When S3O4Cl4 (No. 1) is calculated with r²SCAN+D3, the calculated density is 1.88 g/cm3.

When NbMoGe4 (No. 123) is calculated with GGA-PBEsol, the elastic constant C33 is 351.1 GPa, the elastic constant C44 is 163.7 GPa, the direction-averaged Drude plasma frequency is 3.575 eV, the intraband plasma frequency ω_p (E ∥ ab) is 4.109 eV, the Drude plasma energy ħω_p along the c axis is 2.138 eV and the bulk resistivity × MFP, directional mean is 21.32 10⁻¹⁶ Ω m².

We ran GGA-PBEsol on a 2D sheet of stannic sulfide (SnS2) (biaxial strain ε_∥ = +3%) and found that its calculated minimum vertical band gap is 1.762 eV.

We ran PET-MAD, harmonic (on a structure that the potential relaxed and DFT didn't) on LuAcCl6 (No. 149) and found that its lowest zone-center optical phonon frequency (MLIP, imaginary shown as negative) is -23 1/cm, its highest Γ-point phonon frequency without LO-TO splitting (machine-learning potential) is 257 1/cm, its lowest phonon frequency at cell-doubling wavevectors from a machine-learning potential (negative if imaginary) is -19 1/cm, its most negative phonon frequency (MLIP, 0 if no imaginary modes) is -23 1/cm and its phonon ω_max (MLIP) is 257 1/cm.

We ran r²SCAN on a (10-10)-oriented surface of IrPtSi3 (No. 164) and found that its E_vac − E_F is 4.90 eV.

We ran GGA-PBE on Na2Fe3Cl8 (No. 160) and found that its heat of formation is -1.08 eV/atom.

We ran r²SCAN+U on cobalt(II) metavanadate (CoV2O6) (No. 139) and found that its maximum local moment m_max is 2.49 μB, its magnetisation μ_0M is 0.00 T and its energy of the lowest non-ferromagnetic order relative to the ferromagnetic state is -13.8 meV per magnetic atom. Measurements on CoV2O6 (C2/m) find an ordered moment of 4.77 μB (for Co, 4 K, neutron powder diffraction). Measurements on CoV2O6 (P-1) find a saturation moment per atom of 0.3556 μB (single crystal, in a saturating field, magnetisation).

We ran GGA-PBEsol on rhombohedral lanthanum aluminium oxide and found that its lowest optical phonon frequency at Γ (imaginary shown as negative) is 25.47 1/cm.

We ran r²SCAN on LaFeN2 (No. 122) and found that its calculated density is 6.46 g/cm3, its energy relative to competing phases is 244 meV/atom and its E_coh is 5.31 eV/atom.

When FePSe (No. 18) is calculated with r²SCAN, the calculated density is 6.31 g/cm3, the energy relative to competing phases is 62 meV/atom and the E_coh is 3.85 eV/atom. In the lab, FePSe (arsenopyrite type, P21/c) shows a density of 6.2 g/cm³ (298 K, X-ray density).

When InAl2P2As (No. 119) (lattice parameters set to GaAl2P2As values) is calculated with SCAN, the directional harmonic mean hole mass ⟨1/m_h*⟩⁻¹ is 0.293 m_0.

When K2MoCl4 (P4/mmm) is calculated with r²SCAN+rVV10, the calculated density is 2.66 g/cm3, the energy relative to competing phases is 53 meV/atom and the E_coh is 3.66 eV/atom.

When Ni2Cu2N (No. 123) (+1.6% strain along the [110] axis, no transverse cell relaxation) is calculated with GGA-PBE, the maximum local spin moment is 0.273 μB.

When Ruddlesden-Popper dibarium stannate (No. 139) is calculated with r²SCAN, the calculated energy gap is 3.45 eV.

When europium dihydride (EuH2) (No. 225) is calculated with GGA-PBEsol, the heat of formation is -0.63 eV/atom.

We ran PET-OMat-S+D3(BJ) (machine-learned potential) on a 2D sheet of tungsten sulfide selenide (WSeS) (No. 164) (1 monolayer) and found that its cleavage energy is 0.54 J/m^2.